Calculated properties

* MnP-type NiSi (space group No. 62): r2SCAN phonon-limited resistivity at 300 K along the best direction in r2SCAN 8.71 μΩ cm, ratio of the highest to the lowest resistivity by direction in r2SCAN 1.08, phonon-limited resistivity at 77 K by Ziman's formula in r2SCAN 1.00 μΩ cm, rise of the phonon-limited resistivity with temperature at 300 K in r2SCAN 0.392 % per K, Drude lifetime of the electrons at 300 K in r2SCAN 18.3 fs, plasma energy in r2SCAN 5.41 eV; vs experiment: plasma energy 3.8 eV (Drude fit to optical constants)
* AlB (space group No. 166): r2SCAN phonon-limited resistivity at 300 K along the best direction in r2SCAN 3.68 μΩ cm, ratio of the highest to the lowest resistivity by direction in r2SCAN 1.59, phonon-limited resistivity at 77 K by Ziman's formula in r2SCAN 0.27 μΩ cm, rise of the phonon-limited resistivity with temperature at 300 K in r2SCAN 0.458 % per K, Drude lifetime of the electrons at 300 K in r2SCAN 12.0 fs, plasma energy in r2SCAN 9.86 eV
* GaLi4Mg (space group No. 191): r2SCAN phonon-limited resistivity at 300 K along the best direction in r2SCAN 14.97 μΩ cm